Simulation summary

r2SCAN run on Th₅C₄F (C2/m) finished: net moment = 0.0 μB/atom
r2SCAN+rVV10 run on 3R-molybdenum diselenide (R3m) finished: mean phonon frequency (Mo) = 233 cm-1, mean phonon frequency (Se) = 190 cm-1
r2SCAN with HSE06 band edges run on TaRh3 on BeTe(110) (remark: this method failed its lab check) finished: electron barrier = 2.31 eV, hole barrier = 0.10 eV
r2SCAN+rVV10 run on ZnTe (P63mc) finished: gap slope with pressure = 97.1 meV/GPa, theoretical gap slope with log volume = -5.08 eV, theoretical least direct gap slope with log volume = -5.08 eV, hydrostatic bulk modulus = 52.3 GPa; vs experiment: ZnTe (F-43m): pressure slope of the gap 83 meV/GPa; ZnTe (zincblende, F-43m): bulk modulus 51 GPa
HSE06+D3 run on C₄H₄N₈O₂ (P2₁/c), -1.2% strain applied along the [001] axis finished: longest distance from N to its first shell of neighbours = 1.407 Å, mean transverse strain = 0.487 %
r2SCAN run on La₆Ag₅Au (Cmmm) finished: wavelength (dip in reflectance) = 600 nm, reflectance (dip in reflectance) = 50 %
AM05 run on Ba₂ScFeO₆ (Fm3̄m) (remark: not the ground state; without LO-TO splitting) finished: top optical phonon = 704 cm-1
r2SCAN+rVV10 run on melt-quenched amorphous indium silicon tin oxide (Si/(In+Si+Sn) = 0.06, Sn/(In+Si+Sn) = 0.06) (remark: a learned potential made the glass) finished: electronic dielectric constant = 4.32, static dielectric constant = 15.2
r2SCAN run on NiSn (P6/mmm) finished: energy of formation = -0.2 eV/atom; vs experiment: NiSn (phase not stated): formation enthalpy -62.7 kJ/mol (298 K)
HSE06+BSE run on C₇H₉N (Fdd2) finished: binding energy of the lowest direct exciton = 2.684 eV, energy of the lowest bright exciton = 3.764 eV, refractive index at 589 nm with excitons = 1.776
r2SCAN+rVV10 run on SnO₂(101) (P4₂/mnm) with a FeSe₂(001) (Pnnm) overlayer finished: work of separation = 1.26 J/m², shortest distance across = 1.83 Å, interface dipole = -1.40 eV
r2SCAN with HSE06 band edges run on TiGa3 on GaN(000-1) (remark: this method failed its lab check) finished: electron barrier = 0.57 eV, hole barrier = 2.58 eV
r2SCAN, with independent particles run on IrAg₇ (Fm3̄m) finished: film's extinction coefficient k at 365 nm = 2.49, film's refractive index n at 365 nm = 1.32
r2SCAN+U+rVV10 run on CrO(PO₄) (P1̄) finished: energy above hull = 86 meV/atom, density = 3.16 g/cm³
r2SCAN+rVV10 run on BaZnOS(010) (Cmcm) with a RbSmS₂(101̄4) (R3̄m) overlayer finished: work of separation = 0.52 J/m², shortest distance across = 2.90 Å, interface dipole = -0.77 eV
SevenNet-l3i5 (machine-learned potential) run on KPrS₂ (R3̄m) finished: volume = 29 Å³/atom; vs experiment: volume 27.77 Å³/atom (302 K, diffraction)
PBEsol run on HfIrRhIn (I4̄m2) finished: volume = 16 Å³/atom
PET-MAD-S 1.6 (machine-learned potential) run on SrIn₂PbCl₆ (R3) (remark: without LO-TO splitting) finished: top optical phonon = 240 cm-1
optB88-vdW run on MnB4 (P21/c) finished: net moment = 0.0 μB/atom
r2SCAN shifted to the HSE06 gap + SOC run on C8H20I4N2O2Pb (C2/c) finished: theoretical onset above band gap = 0.01 eV, onset of direct absorption at 10 per μm = 2.59 eV, direct absorption at 589 nm = 0.90 per μm, efficiency of an ideal solar cell 0.5 μm thick by direct absorption = 28.7 %
r2SCAN run on Mg6Rh5Ga (Immm) finished: mean Bader charge (Mg) = 1.58 e, mean Bader charge (Rh) = -1.76 e, mean Bader charge (Ga) = -0.68 e
r2SCAN run on SmCH (C2/m) finished: energy of formation = -0.6 eV/atom
r2SCAN+U run on NiV2O6 (C2/c) finished: elastic constant (C44) = 31.7 GPa, elastic constant (C55) = 38.0 GPa, elastic constant (C66) = 50.0 GPa, elastic constant (C15) = 1.7 GPa, elastic constant (C25) = -7.6 GPa, elastic constant (C35) = -0.3 GPa
HSE06 run on kyanite (Al₂SiO₅), boron atom occupying a silicon lattice site (B_Si), 2i position, fractional coordinates 0.21, 0.7, 0.07 (remark: further charges may be stable) finished: transition level above valence band (+1/0) = 0.69 eV, transition level below conduction band (+1/0) = 7.03 eV, transition level above valence band (0/-1) = 1.49 eV, transition level below conduction band (0/-1) = 6.23 eV
r2SCAN + SOC run on HfSn₂F₈ (C2/m), holes finished: highest power factor over relaxation time (with a coefficient of at least 100 microvolt per K, 300 K) = 6.9 ×10¹⁰ W/(m K² s)
PBEsol run on Zr₂Fe₂Sn (Cmmm) finished: energy of formation = -0.4 eV/atom
r2SCAN run on LuFe₅P₃ (Pnma) finished: states at the Fermi level = 0.46 per eV per atom
r2SCAN run on La4RuAg (F-43m) finished: states at the Fermi level = 0.92 per eV per atom
r2SCAN run on RbYHg₂F₈ (C2/m) finished: energy above hull = 64 meV/atom, cohesive energy = 3.82 eV/atom, density = 6.27 g/cm³, formation energy with spin-orbit coupling = -2.741 eV/atom
r2SCAN run on KAu(IO3)4 (P1), at 300 K finished: median speed (heat carriers along the best direction) = 1.5 km/s, median lifetime (heat carriers along the best direction) = 5.7 ps
r2SCAN+rVV10 run on Ca₃Al₂Sb₄ (Pnnm) finished: elastic constant (C11) = 59.2 GPa, elastic constant (C12) = 21.6 GPa, elastic constant (C13) = 26.7 GPa, elastic constant (C22) = 88.0 GPa, elastic constant (C23) = 33.4 GPa, elastic constant (C33) = 95.7 GPa
r2SCAN+rVV10 run on Sn₄Se₃S₂ (C2/m) finished: volume = 26 Å³/atom